Calculated properties

Crystal & Symmetry & measured & Method & Remark & Result \\
\hline
Cu2PtSc4Zn & R-3m, rhombohedral & - & r2SCAN meta-GGA & - & ΔE_hull 0.0 meV per atom; E_coh per atom 4.48 eV per atom; D(EF) 0.53 per eV per atom; γ_bare 10.00 mJ/(mol K²); density 6.72 g/cm3; formation energy with SOC -0.594 eV per atom \\
IrZr2 & Pnma, orthorhombic & IrZr2 (I4/mcm): Sommerfeld coefficient 17.4 mJ/(mol K²) (by heat capacity, on a polycrystal) & r2SCAN meta-GGA & - & ΔE_hull 0.0 meV per atom; E_coh per atom 6.93 eV per atom; D(EF) 0.77 per eV per atom; γ_bare 5.46 mJ/(mol K²); density 10.1 g/cm3; formation energy with SOC -0.769 eV per atom \\
Ag3Br8Ru & C222, orthorhombic & - & r²SCAN+rVV10 & - & ΔE_hull 12 meV per atom; E_coh per atom 2.70 eV per atom; D(EF) 0.50 per eV per atom; γ_bare 14.3 mJ/(mol K²); density 5.42 g/cm3 \\
AlAu4Cu2Y & R-3m, rhombohedral & - & r2SCAN meta-GGA & - & ΔE_hull 104 meV per atom; E_coh per atom 4.05 eV per atom; D(EF) 0.36 per eV per atom; γ_bare 6.88 mJ/(mol K²); density 12.29 g/cm3; formation energy with SOC -0.418 eV per atom \\
K2PuSe4Th & P2/m, monoclinic & - & r²SCAN+rVV10 & - & ΔE_hull 30 meV per atom; E_coh per atom 4.68 eV per atom; D(EF) 0.31 per eV per atom; γ_bare 5.84 mJ/(mol K²); density 5.97 g/cm3; formation energy with SOC -1.814 eV per atom \\
Ag8Al2In & P-1, triclinic & - & r2SCAN meta-GGA & - & ΔE_hull 56 meV per atom; E_coh per atom 2.97 eV per atom; D(EF) 0.25 per eV per atom; γ_bare 6.4 mJ/(mol K²); density 8.75 g/cm3 \\
AgCa6Ga2 & P42/mnm, tetragonal & - & r2SCAN meta-GGA & - & ΔE_hull 45 meV per atom; E_coh per atom 2.65 eV per atom; D(EF) 0.33 per eV per atom; γ_bare 6.93 mJ/(mol K²); density 3.06 g/cm3 \\
GaPtSm & Pnma, orthorhombic & - & r2SCAN meta-GGA & 4f levels left out & ΔE_hull 0.0 meV per atom; D(EF) 0.53 per eV per atom; γ_bare 3.75 mJ/(mol K²); density 11.4 g/cm3; formation energy with SOC -1.158 eV per atom \\
B2O6RhSr & R-3, rhombohedral & - & r2SCAN meta-GGA & - & ΔE_hull 88 meV per atom; E_coh per atom 5.91 eV per atom; D(EF) 0.33 per eV per atom; γ_bare 7.8 mJ/(mol K²); density 4.50 g/cm3 \\
AuGaTi2 & P4/mmm, tetragonal & - & r2SCAN meta-GGA & - & ΔE_hull 0.0 meV per atom; E_coh per atom 4.42 eV per atom; D(EF) 0.49 per eV per atom; γ_bare 4.68 mJ/(mol K²); density 9.25 g/cm3; formation energy with SOC -0.538 eV per atom \\
MnCu5Zn8 & C2 & - & r2SCAN meta-GGA & - & ΔE_hull 79 meV per atom; E_coh per atom 2.51 eV per atom; D(EF) 0.24 per eV per atom; γ_bare 7.8 mJ/(mol K²); density 7.87 g/cm3 \\
Au2SSr6 & Pnnm, orthorhombic & - & r2SCAN meta-GGA & - & ΔE_hull 68 meV per atom; E_coh per atom 3.16 eV per atom; D(EF) 0.50 per eV per atom; γ_bare 10.71 mJ/(mol K²); density 4.34 g/cm3; formation energy with SOC -0.881 eV per atom \\
BaPt4Si4 & I4/m, tetragonal & - & r2SCAN meta-GGA & - & ΔE_hull 5 meV per atom; E_coh per atom 5.70 eV per atom; D(EF) 0.22 per eV per atom; γ_bare 4.68 mJ/(mol K²); density 10.27 g/cm3; formation energy with SOC -0.851 eV per atom \\
Cu2FeNi9 & P4/mmm, tetragonal & - & r2SCAN meta-GGA & - & ΔE_hull 36 meV per atom; E_coh per atom 4.54 eV per atom; D(EF) 0.70 per eV per atom; γ_bare 19.9 mJ/(mol K²); density 9.16 g/cm3 \\
Ti4TaIn & C2/m & - & r2SCAN meta-GGA & - & ΔE_hull 50 meV per atom; E_coh per atom 4.93 eV per atom; D(EF) 1.02 per eV per atom; γ_bare 14.40 mJ/(mol K²); density 7.52 g/cm3; formation energy with SOC -0.086 eV per atom \\
C3Ti4 & C2/m, monoclinic & - & r2SCAN meta-GGA & - & ΔE_hull 116 meV per atom; E_coh per atom 6.77 eV per atom; D(EF) 0.37 per eV per atom; γ_bare 6.09 mJ/(mol K²); density 4.68 g/cm3 \\
MgPtZn & P-62m, hexagonal & - & r2SCAN meta-GGA & - & ΔE_hull 25 meV per atom; E_coh per atom 3.61 eV per atom; D(EF) 0.29 per eV per atom; γ_bare 2.07 mJ/(mol K²); density 9.50 g/cm3; formation energy with SOC -0.627 eV per atom \\
Rh2WZn2 & Cmmm, orthorhombic & - & r2SCAN meta-GGA & - & ΔE_hull 131 meV per atom; E_coh per atom 4.61 eV per atom; D(EF) 0.42 per eV per atom; γ_bare 4.95 mJ/(mol K²); density 11.81 g/cm3; formation energy with SOC -0.245 eV per atom \\
IrPdSn4 & P4/mmm, tetragonal & - & r2SCAN meta-GGA & - & ΔE_hull 0.0 meV per atom; E_coh per atom 4.36 eV per atom; D(EF) 0.31 per eV per atom; γ_bare 4.32 mJ/(mol K²); density 9.75 g/cm3; formation energy with SOC -0.309 eV per atom \\
Hf2IrNi2 & P4/mbm, tetragonal & - & r2SCAN meta-GGA & - & ΔE_hull 87 meV per atom; E_coh per atom 6.47 eV per atom; D(EF) 0.86 per eV per atom; γ_bare 10.15 mJ/(mol K²); density 14.64 g/cm3; formation energy with SOC -0.646 eV per atom \\
CuNi & Pmmn, orthorhombic & - & r2SCAN meta-GGA & - & ΔE_hull 62 meV per atom; E_coh per atom 4.21 eV per atom; D(EF) 0.90 per eV per atom; γ_bare 4.22 mJ/(mol K²); density 9.29 g/cm3 \\
Sc3Co8Zn & R3m & - & r2SCAN meta-GGA & - & ΔE_hull 0.0 meV per atom; E_coh per atom 4.50 eV per atom; D(EF) 0.95 per eV per atom; γ_bare 26.9 mJ/(mol K²); density 6.97 g/cm3 \\
TaTi4Zn5 & P4/mmm, tetragonal & - & r2SCAN meta-GGA & - & ΔE_hull 28 meV per atom; E_coh per atom 3.62 eV per atom; D(EF) 0.48 per eV per atom; γ_bare 11.3 mJ/(mol K²); density 7.52 g/cm3; formation energy with SOC -0.218 eV per atom \\
PdSb2Y5 & Pnma, orthorhombic & - & r²SCAN+rVV10 & - & ΔE_hull 0.0 meV per atom; E_coh per atom 4.94 eV per atom; D(EF) 0.55 per eV per atom; γ_bare 10.32 mJ/(mol K²); density 6.09 g/cm3; formation energy with SOC -0.974 eV per atom \\